GaIn2P3 (I-4m2, tetragonal) by GGA-PBEsol -> lowest ω_opt(Γ) (< 0 if imaginary) 61.57 cm^-1, mean linear thermal expansivity at 300 K 4.740 ×10⁻⁶ K⁻¹, Grüneisen coefficient at a temperature of 300 K 0.642, constant-pressure heat capacity at 300 K 134.76 J/(mol K), entropy S at T = 298.15 K 182.70 J/(mol K)
tantalum monophosphide (TaP) (I41md, tetragonal), pressure: 2 GPa by GGA-PBEsol -> lowest ω_opt(Γ) (< 0 if imaginary) 145.3 cm^-1, mean linear thermal expansivity at 300 K 4.824 ×10⁻⁶ K⁻¹, Grüneisen coefficient at a temperature of 300 K 1.407, constant-pressure heat capacity at 300 K 43.12 J/(mol K), entropy S at T = 298.15 K 47.52 J/(mol K)
BaSe3 (P-421m) by PET-OMAD-S (machine-learned potential) -> lowest ω_opt(Γ) (< 0 if imaginary) 57.44 cm^-1, mean linear thermal expansivity at 300 K 24.01 ×10⁻⁶ K⁻¹, Grüneisen coefficient at a temperature of 300 K 1.660, constant-pressure heat capacity at 300 K 100.28 J/(mol K), entropy S at T = 298.15 K 174.92 J/(mol K)
layered LiCoO2 (R-3m), at 15 GPa by PET-OMAD-S (machine-learned potential) -> lowest ω_opt(Γ) (< 0 if imaginary) 334.1 cm^-1, mean linear thermal expansivity at 300 K 8.846 ×10⁻⁶ K⁻¹, Grüneisen coefficient at a temperature of 300 K 1.387, constant-pressure heat capacity at 300 K 68.12 J/(mol K), entropy S at T = 298.15 K 45.52 J/(mol K) [experimental value: LiCoO2 (R-3m) at ambient pressure: linear thermal expansion coefficient = 13 10⁻⁶/K (polycrystal, 95% dense, 323 to 673 K, dilatometry), heat capacity = 71.56 J/(mol K) (298.15 K, adiabatic calorimetry), standard entropy = 52.44 J/(mol K) (298.15 K, adiabatic calorimetry)]